{"formula": "MgKP", "sg": "#129", "xc": "r²SCAN, harmonic", "vibrational entropy at 298 K by r2SCAN [J/(mol K)]": 90.9, "lowest phonon among the waves that double the cell (negative if imaginary) by r2SCAN [cm⁻¹]": 44, "highest phonon at Γ without the LO shift by r2SCAN [cm⁻¹]": 347, "mean phonon frequency by r2SCAN [cm⁻¹]": 194, "zero-point energy by r2SCAN [meV per atom]": 36.1, "most imaginary phonon (negative, or 0 if there is none) by r2SCAN [cm⁻¹]": 0}
{"formula": "TmPb2SbO6", "sg": "#15", "xc": "r²SCAN, harmonic", "vibrational entropy at 298 K by r2SCAN [J/(mol K)]": 272, "lowest phonon among the waves that double the cell (negative if imaginary) by r2SCAN [cm⁻¹]": 27, "highest phonon at Γ without the LO shift by r2SCAN [cm⁻¹]": 746, "mean phonon frequency by r2SCAN [cm⁻¹]": 284, "zero-point energy by r2SCAN [meV per atom]": 52.8, "most imaginary phonon (negative, or 0 if there is none) by r2SCAN [cm⁻¹]": 0}
{"formula": "CuErSb2", "sg": "#129", "xc": "r²SCAN, harmonic", "vibrational entropy at 298 K by r2SCAN [J/(mol K)]": 174.0, "lowest phonon among the waves that double the cell (negative if imaginary) by r2SCAN [cm⁻¹]": 11, "highest phonon at Γ without the LO shift by r2SCAN [cm⁻¹]": 168, "mean phonon frequency by r2SCAN [cm⁻¹]": 109, "zero-point energy by r2SCAN [meV per atom]": 20.3, "most imaginary phonon (negative, or 0 if there is none) by r2SCAN [cm⁻¹]": 0}
{"formula": "AlN", "sg": "#225", "xc": "r²SCAN, harmonic", "vibrational entropy at 298 K by r2SCAN [J/(mol K)]": 20.0, "lowest phonon among the waves that double the cell (negative if imaginary) by r2SCAN [cm⁻¹]": 306, "highest phonon at Γ without the LO shift by r2SCAN [cm⁻¹]": 466, "mean phonon frequency by r2SCAN [cm⁻¹]": 500, "zero-point energy by r2SCAN [meV per atom]": 93.0, "most imaginary phonon (negative, or 0 if there is none) by r2SCAN [cm⁻¹]": 0, "measured": "AlN (F-43m): highest zone-centre phonon = 646 cm⁻¹ (film, infrared spectroscopic ellipsometry); AlN (wurtzite, P63mc): standard entropy = 20 J/(mol K) (298 K)"}
{"formula": "W2Te3O15", "sg": "#167", "case": "element: Te", "xc": "r²SCAN, harmonic", "vibrational entropy at 298 K by r2SCAN [J/(mol K)]": 340, "mean frequency of Te's vibrations by r2SCAN [cm⁻¹]": 258, "mean force constant of Te by r2SCAN [N/m]": 675, "root-mean-square displacement of Te along one axis at 0 K by r2SCAN [Å]": 0.027, "root-mean-square displacement of Te along one axis at 298 K by r2SCAN [Å]": 0.051}
{"formula": "AuNdSb", "sg": "#194", "xc": "r²SCAN, harmonic", "vibrational entropy at 298 K by r2SCAN [J/(mol K)]": 138.0, "lowest phonon among the waves that double the cell (negative if imaginary) by r2SCAN [cm⁻¹]": 21, "highest phonon at Γ without the LO shift by r2SCAN [cm⁻¹]": 138, "mean phonon frequency by r2SCAN [cm⁻¹]": 98, "zero-point energy by r2SCAN [meV per atom]": 18.3, "most imaginary phonon (negative, or 0 if there is none) by r2SCAN [cm⁻¹]": 0}
{"formula": "YNiSb", "sg": "F-43m", "xc": "r²SCAN+rVV10, harmonic", "vibrational entropy at 298 K by r2SCAN [J/(mol K)]": 102.6, "lowest phonon among the waves that double the cell (negative if imaginary) by r2SCAN [cm⁻¹]": 97, "highest phonon at Γ without the LO shift by r2SCAN [cm⁻¹]": 202, "mean phonon frequency by r2SCAN [cm⁻¹]": 154, "zero-point energy by r2SCAN [meV per atom]": 28.6, "ratio of the lowest phonon gap's upper edge to its lower (1 if there is no gap) by r2SCAN": 1.04}
{"formula": "ThRhSb", "sg": "F-43m", "xc": "r²SCAN, harmonic", "vibrational entropy at 298 K by r2SCAN [J/(mol K)]": 125.7, "lowest phonon among the waves that double the cell (negative if imaginary) by r2SCAN [cm⁻¹]": 72, "highest phonon at Γ without the LO shift by r2SCAN [cm⁻¹]": 149, "mean phonon frequency by r2SCAN [cm⁻¹]": 112, "zero-point energy by r2SCAN [meV per atom]": 20.8, "most imaginary phonon (negative, or 0 if there is none) by r2SCAN [cm⁻¹]": 0}
{"formula": "Li3LaAs2", "sg": "P-3m1", "xc": "r²SCAN, harmonic", "vibrational entropy at 298 K by r2SCAN [J/(mol K)]": 173.4, "lowest phonon among the waves that double the cell (negative if imaginary) by r2SCAN [cm⁻¹]": 52, "highest phonon at Γ without the LO shift by r2SCAN [cm⁻¹]": 410, "mean phonon frequency by r2SCAN [cm⁻¹]": 220, "zero-point energy by r2SCAN [meV per atom]": 41.0, "most imaginary phonon (negative, or 0 if there is none) by r2SCAN [cm⁻¹]": 0}
{"formula": "NpMgO4", "sg": "#65", "xc": "harmonic phonons (r²SCAN, with PBE+U's Born charges)", "vibrational entropy at 298 K by r2SCAN [J/(mol K)]": 120.0, "lowest phonon among the waves that double the cell (negative if imaginary) by r2SCAN [cm⁻¹]": 44, "highest phonon at Γ without the LO shift by r2SCAN [cm⁻¹]": 735, "mean phonon frequency by r2SCAN [cm⁻¹]": 341, "zero-point energy by r2SCAN [meV per atom]": 63.5, "most imaginary phonon (negative, or 0 if there is none) by r2SCAN [cm⁻¹]": 0}
{"formula": "GaCd2CuTe4", "sg": "#121", "xc": "r²SCAN+rVV10, harmonic", "vibrational entropy at 298 K by r2SCAN [J/(mol K)]": 351.2, "lowest phonon among the waves that double the cell (negative if imaginary) by r2SCAN [cm⁻¹]": 31, "highest phonon at Γ without the LO shift by r2SCAN [cm⁻¹]": 195, "mean phonon frequency by r2SCAN [cm⁻¹]": 115, "zero-point energy by r2SCAN [meV per atom]": 21.5, "ratio of the lowest phonon gap's upper edge to its lower (1 if there is no gap) by r2SCAN": 1.05}
{"formula": "LiBaAs", "sg": "P-6m2", "xc": "r²SCAN, harmonic", "vibrational entropy at 298 K by r2SCAN [J/(mol K)]": 108.3, "lowest phonon among the waves that double the cell (negative if imaginary) by r2SCAN [cm⁻¹]": 61, "highest phonon at Γ without the LO shift by r2SCAN [cm⁻¹]": 351, "mean phonon frequency by r2SCAN [cm⁻¹]": 176, "zero-point energy by r2SCAN [meV per atom]": 32.7, "most imaginary phonon (negative, or 0 if there is none) by r2SCAN [cm⁻¹]": 0}